Computed values

SrBi2O4 (C2/m), Pb on Bi's site by r²SCAN+rVV10 => room-temperature width of the acceptor's emission band 0.50 eV, defect's Huang-Rhys factor 17.6
PbSb2O6-type SrSb2O6 by DFT-r2SCAN => calculated band gap 3.73 eV; vs measured: band gap = 5.0 eV (powder, optical)
Cr3Si (Pm-3n), Sb substituting for Si, 1 in 8 by DFT-PBEsol => substitution energy 2.59 eV
Cs3LiTi7O16 (P1, No. 1), point defect Cs_{i} by r²SCAN with HSE06 band edges (remark: further charges may be stable) => unpaired electrons (charge +1) 0.00, unpaired electrons (charge 0) 1